Computed values

We ran r²SCANh on Ge2 Si1 (P-3m1, trigonal) and found that its calculated band gap is 1.09 eV.

We ran r²SCAN+rVV10 shifted to the HSE06 gap on Cs2 Te6 U1 Y2 (C2/m, monoclinic) and found that its calculated E_onset − Eg is 0.60 eV, its photon energy at which the direct absorption coefficient reaches 10 μm⁻¹ is 2.58 eV, its linear absorption coefficient (direct transitions, 589 nm) is 0.14 per μm and its η_max of an ideal 0.5 μm thick solar cell (direct transitions only) is 14.2 %.

We ran r²SCAN+U on BaNi2(AsO4)2 (R-3) and found that its average volume of barium atoms by Bader partitioning is 24.9 Å3, its average volume of nickel atoms by Bader partitioning is 8.4 Å3, its average volume of arsenic atoms by Bader partitioning is 7.7 Å3 and its average volume of oxygen atoms by Bader partitioning is 13.9 Å3.

We ran r²SCAN+rVV10 on Cl6 Te4 U1 (C2/m, monoclinic) and found that its cell volume per atom is 33.8 A^3/atom.

We ran r²SCAN on Na on the Sr site (Na_{Sr}) in Ca3 O4 Sr1 (Pm-3m, cubic) (1 in 4) and found that its net spin magnetic moment per cell is 1 Bohr magnetons and its maximum site-projected spin moment is 0.111 Bohr magnetons.

We ran r²SCAN on Cd2 Mg2 S1 Te3 (Pm, monoclinic) and found that its density is 4.183 g/cm^3, its mean nearest-neighbor separation is 2.669 Å, its lattice parameter a is 7.960 Å, its lattice constant b is 4.589 Å, its cell parameter along the c axis is 8.034 Å and its lattice parameter β (conventional cell) is 111.4 degrees.

When Ag2 Cl8 Cs1 Tc1 (P-1, triclinic) is calculated with r²SCAN+rVV10, the average volume of cesium atoms by Bader partitioning is 37.7 Å3, the average volume of silver atoms by Bader partitioning is 19.4 Å3, the average volume of technetium atoms by Bader partitioning is 12.2 Å3 and the average volume of chlorine atoms by Bader partitioning is 28.8 Å3.

We ran r²SCAN on Na2 Pb1 Sn4 Zn1 (P1, triclinic) (temperature: 600, carriers: holes, doping: 19) and found that its longitudinal elastic constant cl (input to AMSET) is 62 GPa.

We ran r²SCAN on Mg4Pd5Bi4 (R3m) and found that its cell volume per atom is 21.2 A^3/atom.

We ran r²SCAN on the (103) surface of BaMg5Ga2 (Immm) and found that its vacuum work function is 3.64 eV.

We ran r²SCAN+rVV10 on Br1 Cl2 Rb1 Zn1 (P21/m, monoclinic) and found that its hole effective mass at 2 degrees from the crystallographic a direction is 1.4 m_0, its hole effective mass at 2 degrees from the direction perpendicular to the ab plane is 6.7 m_0 and its b-axis hole effective mass is 8.2 m_0.

We ran HSE on Ag1 Al1 Te2 (R-3m, rhombohedral) (remark: doubtful: it includes the strain energy of another functional's geometry) and found that its formation enthalpy is -0.30 eV per atom.

When CoI3 (C2/m) (+1.6% uniaxial strain along [010]) is calculated with r²SCAN+rVV10, the cell volume per atom is 31.3 A^3/atom.

We ran r²SCAN on Ba2 Bi1 O5 Zn1 (Cmc21, orthorhombic) and found that its bulk modulus B0 is 63 GPa.

We ran r²SCAN on N1 Zr6 (P-31m, trigonal) and found that its electron-phonon resistivity at 300 K is 90.0 μΩ-cm.

We ran HSE on O on Sb's site in CdSnSbP (Cc) and found that its charge-state transition level (0/+) referenced to the VBM is 0.59 eV and its charge-state transition level (0/+) under the CBM is 0.00 eV.

When Bi1 K4 Na2 P1 (P-6m2, hexagonal) is calculated with HSE, the calculated minimum direct band gap is 0.49 eV and the calculated band gap in the presence of spin-orbit coupling is 0.00 eV.

We ran GGA-PBEsol on K1 Na2 Rb1 Se2 (P4mm, tetragonal) and found that its calculated band gap is 1.96 eV.

When La3 Sb2 Sc1 (Immm, orthorhombic) is calculated with r²SCAN+rVV10, the absolute value of eQV_zz/h at the antimony nucleus is 43.8 MHz and the highest-frequency Sb NQR line is 12.7 MHz.

Measurements on NaSn0.5Mn0.5S2 (alloy, trigonal, R-3m) find a band gap of 0.7 eV. We ran HSE on Mn1 Na2 S4 Sn1 (I-4, tetragonal) and found that its calculated band gap is 3.09 eV.

We ran optB88-vdW on Ru1 Si1 (Cmcm, orthorhombic) and found that its density of states N(E) averaged over approximately EF ± 0.2 eV is 0.817 states/eV per atom and its Fermi-surface average of vF is 4.072 10⁵ m/s.

We ran r²SCAN+rVV10 on Cs1 S4 Si1 Tm1 (P212121, orthorhombic) (at 300 K) and found that its frequency below which phonons contribute 50% of κL in 100 nm grains is 45 cm^-1 and its frequency below which phonons contribute 90% of κL in 100 nm grains is 151 cm^-1.

When Al1 As4 B2 Ga1 (Cm, monoclinic) (on the lattice of GaAlB2P4) is calculated with GGA-PBEsol, the lowest optical phonon frequency at Γ (imaginary shown as negative) is 26.76 cm^-1.

When KPdCl2F (P4/mmm) is calculated with r²SCAN, the electron occupation of the 2p subshell per fluorine atom is 5.7 and the VBM-referenced center of mass of the occupied F 2p partial DOS is -3.69 eV.

When Al2 Ca2 Zn15 (R-3m, rhombohedral) is calculated with r²SCAN, the average volume of calcium atoms by Bader partitioning is 13.9 Å3, the average volume of zinc atoms by Bader partitioning is 16.3 Å3 and the average volume of aluminum atoms by Bader partitioning is 15.1 Å3.

We ran r²SCAN on CrRhSn2 (P-3m1) and found that its cell volume per atom is 19.3 A^3/atom.

As measured, PbCO3 (Pnma) has a highest zone-centre phonon of 1477 cm⁻¹ (298 K, Raman spectroscopy). We ran r²SCAN on cerussite (PbCO3) (Pnma, orthorhombic) (remark: without LO-TO splitting) and found that its highest optical phonon frequency at Γ is 1493 cm^-1.

We ran optB88-vdW on S on the Se site (S_{Se}) (next to 3 Ta) in Se4 Ta1 Zr1 (P-3m1, trigonal) (1 in 16) and found that its density of states N(E) averaged over approximately EF ± 0.4 eV is 0.390 states/eV per atom.

When K4FeOsRu2O12 (R3m) is calculated with PET-OMat-S (machine-learned potential), the polycrystalline shear wave velocity is 3.836 km/s and the elastic Debye temperature θD is 551.0 K.

We ran r²SCAN+rVV10 on NdHg(110) (Pm-3m) on Cu(111) (Fm-3m), coincidence cell 2 and found that its interfacial work of separation is 2.50 J m⁻², its shortest nearest-neighbor distance across the interface is 2.61 Å and its contact potential is -1.46 eV.

We ran r²SCAN on Pb3Cd3S2Se4 (P-3m1) and found that its CBM effective mass is 0.20 m_0.

When I1 S1 Sm1 (R-3m, rhombohedral) (at 600 K) is calculated with r²SCAN+rVV10, the median vg of heat-carrying phonons along the κ_max direction is 1.3 km/s and the median lifetime of the phonons responsible for heat conduction along the easiest heat-flow direction is 5.4 ps.